First-principles data

According to r2SCAN, V<sub>3</sub>Mn<sub>3</sub>Si<sub>2</sub> (R32, No. 155) has a local magnetic moment on V of -0.76 μ_B, a local magnetic moment on Mn of 1.86 μ_B and a local magnetic moment on Si of -0.05 μ_B.

At the PET-MAD-S 1.6 (machine-learned potential) level, W<sub>4</sub>BC (Pca2<sub>1</sub>, No. 29) (superlattice period 2 + 2) shows a Voigt–Reuss–Hill shear modulus of 147.2 GPa, an E<sub>VRH</sub> of 380.8 GPa, a Poisson's ratio (Voigt–Reuss–Hill average) of 0.293, an aggregate compressional wave velocity V<sub>P</sub> of 5.523 km/s, a transverse elastic wave velocity in the polycrystal of 2.986 km/s and a Debye temperature (elastic) of 425.1 K.

According to r2SCAN, an electron trapped by its own lattice distortion in AgCuCdSiSe<sub>4</sub> (I-4, No. 82) (remark: no self-trapped carrier was found) has a trapping energy of 0.00 eV.

At the MACE-MPA-0 (machine-learned potential) level, Sc<sub>3</sub>ZnN (Cmcm, No. 63) shows a lowest zone-center optical phonon frequency (negative if imaginary) of 92.06 cm^-1.

At the r2SCAN level, Fe<sub>3</sub>Co<sub>4</sub>Pt (P4/mmm, No. 123) shows a modulus of the Co atomic spin moment with SO coupling of 1.96 μ_B, a modulus of the Pt atomic spin moment with SO coupling of 0.41 μ_B and a net spin moment with SOC of 16.52 μB per formula unit.

According to r²SCAN+rVV10, C15H10BrHgI2N3O (P21/m) has a number of 5d electrons per mercury atom in filled states of 9.9, a centroid of the occupied Hg 5d PDOS (E<sub>VBM</sub> = 0) of -6.41 eV, a number of 2p electrons per carbon atom in filled states of 2.6, a centroid of the occupied C 2p PDOS (E<sub>VBM</sub> = 0) of -5.29 eV, a number of 2p electrons per oxygen atom in filled states of 4.6 and a centroid of the occupied O 2p PDOS (E<sub>VBM</sub> = 0) of -3.45 eV.

At the r²SCAN+rVV10 level, C4H3N5 (P21/c) shows a ΔE<sub>hull</sub> of 354 meV atom⁻¹, a cohesive energy of 4.95 eV atom⁻¹ and a volumetric mass density of 1.68 g/cc.

At the r²SCAN+U level, RbV<sub>2</sub>(PO<sub>4</sub>)<sub>3</sub> (C2, No. 5) shows a mean Rb Bader volume of 24.5 Å3, a mean V Bader volume of 6.8 Å3, a mean P Bader volume of 2.7 Å3 and a mean O Bader volume of 15.2 Å3.

At the r²SCAN0 level, BaBiHf<sub>7</sub>O<sub>16</sub> (P1, No. 1) shows a formation energy of -3.5 eV atom⁻¹.

According to HSE06, Ba<sub>3</sub>SmInS<sub>6</sub> (R-3c, No. 167) (remark: 4f levels left out) has a theoretical E<sub>gap</sub> of 3.4 eV.

At the r²SCAN+rVV10 level, Cu<sub>3</sub>SnO<sub>5</sub> (P2<sub>1</sub>, No. 4) shows a net magnetization of 0.0 μ_B/atom.

According to HSE06, dicalcium magnesium disilicate (P2<sub>1</sub>/c, No. 14) has a theoretical E<sub>g</sub> (direct) of 6.51 eV and a theoretical E<sub>g</sub> (with SOC) of 6.51 eV. Measurements on Ca2MgSi2O7 (P-421m) find an optical gap of 7.0 eV (roughly, between 10 K and room temperature, from the excitation spectra of Eu²⁺).

According to r2SCAN, NaCu3F7 (C2/c) has an elastic stiffness C11 of 146 GPa, an elastic stiffness C12 of 55.6 GPa, an elastic stiffness C13 of 67.2 GPa, an elastic stiffness C22 of 95.4 GPa, an elastic stiffness C23 of 36.8 GPa and an elastic stiffness C33 of 118 GPa.

According to r²SCAN+rVV10, ZnMnTeSe (R3m) has a ⟨q<sub>Bader</sub>⟩(Zn) of 0.64 e, a ⟨q<sub>Bader</sub>⟩(Mn) of 1.10 e, a ⟨q<sub>Bader</sub>⟩(Te) of -0.69 e and a ⟨q<sub>Bader</sub>⟩(Se) of -1.05 e.

According to r2SCAN, PbMgSnSe<sub>3</sub> (C2, No. 5) has a volume of 26 Å^3/atom.

At the r2SCAN level, hafnium disulfide (P2<sub>1</sub>/m, No. 11) shows a Hf RMS displacement per axis at 298 K of 0.077 Å and a S RMS displacement per axis at 298 K of 0.081 Å.

At the Boltzmann equation in r²SCAN level, Ca2ZrTiGe2O10 (P-1) shows a fraction of the phonon thermal conductivity carried by interband tunneling at 300 K (r2SCAN BTE) of 19.19 %, a ratio of maximum to minimum directional lattice thermal conductivity at 300 K from the Boltzmann transport equation with the r2SCAN functional of 1.51, a lattice thermal conductivity along the least conductive direction at 300 K (r2SCAN) of 2.48 W/m-K, a r2SCAN Boltzmann-equation mean phonon linewidth relative to frequency at 300 K of 3.19 % and a BTE-calculated mean phonon thermal conductivity κ<sub>ph</sub> at 300 K using the r²SCAN functional of 3.20 W/m-K.

According to r2SCAN, rubidium dihydrogen phosphite (P2<sub>1</sub>/c, No. 14) has a ΔE<sub>hull</sub> of 4 meV atom⁻¹, a cohesive energy of 4.22 eV atom⁻¹ and a volumetric mass density of 2.75 g/cc.

According to r²SCAN+DMFT at 600 K, paramagnetic, Ti7SiN8 (Fm-3m) has a ratio of the DMFT effective mass to the band mass of 1.20, a DMFT Sommerfeld coefficient per mole of formula units of 20.0 mJ/(mol K²), a largest equal-time local moment ⟨m_z²⟩^(1/2) from dynamical mean-field theory (DMFT) of 1.56 μ_B, a largest long-time local moment (z component, paramagnetic DMFT) of 0.30 μ_B and a gap in the paramagnetic DMFT spectral function of 0.0 eV.

At the r2SCAN level, YCoC<sub>2</sub> (Cmcm, No. 63) shows an yttrium 4d density of states at the Fermi energy per eV per yttrium atom of 0.10, a cobalt 3d density of states at the Fermi energy per eV per cobalt atom of 0.21 and a carbon 2p density of states at the Fermi energy per eV per carbon atom of 0.057.

According to r2SCAN, ScTaCoRu (F-43m, No. 216) has an interband part of Im ε(ω) at a photon energy of 3 eV of 22 and an interband part of Im ε(ω) at a photon energy of 5 eV of 16.

According to r2SCAN, HfNbCAs (P-6m2, No. 187) has a DOS at E<sub>F</sub> of 0.20 per eV per atom.

At the HSE12s level, Ti<sub>2</sub>Ag (I4/mmm, No. 139) (uniaxial strain ε = -1% along [001]) shows a lowest zone-center optical phonon frequency (negative if imaginary) of 131.4 cm^-1.

At the r²SCAN+U level, ScAlV<sub>2</sub>O<sub>6</sub> (P1, No. 1) shows an energy separation between the spin-up and spin-down valence band maxima of 2.41 eV and a spin splitting between the conduction band edges of 0.95 eV.

According to r2SCAN, Al<sub>3</sub>C<sub>2</sub>N (R-3m, No. 166) has a formation energy of -0.5 eV atom⁻¹.

According to r2SCAN, NaTbSi<sub>2</sub>O<sub>6</sub> (P-1, No. 2) (remark: 4f levels left out) has a ΔE<sub>hull</sub> of 1 meV atom⁻¹ and a volumetric mass density of 3.93 g/cc.

At the HSE06 level, BaSrScFeO6 (F-43m) shows a theoretical E<sub>gap</sub> of 1.7 eV.

According to r²SCAN+rVV10, Ga (010) on AlN (11−20) (wurtzite structure) (remark: this method failed its lab check) has a work of separation of 1.66 J m-2 and an adhesion energy W<sub>ad</sub> (capped at twice the metal's surface energy) of 1.66 J m-2.

According to SevenNet-l3i5+D3(BJ) (machine-learned potential), titanium diselenide (Pca2<sub>1</sub>, No. 29) has a volume of 20 Å^3/atom. In the lab, TiSe2 (P-3m1) shows a volume of 21.60 Å³/atom (diffraction).

According to PBEsol, MgLaPd (P-62m) has a volume of 23 Å^3/atom.

At the r²SCAN with spin–orbit coupling level, CB electrons in zinc hydrazinecarboxylate (Pc, No. 7) shows a peak τ-scaled power factor σS²/τ at 300 K of 7.7 ×10¹⁰ W/(m K² s), a peak τ-scaled power factor σS²/τ at 600 K of 14 ×10¹⁰ W/(m K² s) and a peak τ-scaled power factor σS²/τ at 900 K of 17 ×10¹⁰ W/(m K² s).

According to r2SCAN, MoOsB<sub>4</sub> (P-6m2, No. 187) has an attenuation length at a wavelength of 30.4 nm from time-dependent DFT of 17.5 nm, an attenuation length at a wavelength of 58.4 nm from time-dependent DFT of 5.7 nm, a TD-DFT reflectivity R at λ = 30.4 nm of 0.98 % and a TD-DFT reflectivity R at λ = 58.4 nm of 45.1 %.